Measurements on CdP2 (P43212) find a highest zone-centre phonon of 465.7 cm⁻¹ (single crystal, infrared reflectance). We ran r2SCAN on orthorhombic cadmium diphosphide (remark: without LO-TO splitting) and found that its ω_max(Γ) is 464 cm⁻¹.
When Ni₉Sn₂Ta [P4/mmm] is calculated with r2SCAN, the CIE L* is 81, the a* is 1, the b* coordinate in CIELAB colour space is 6 and the C*_ab is 6.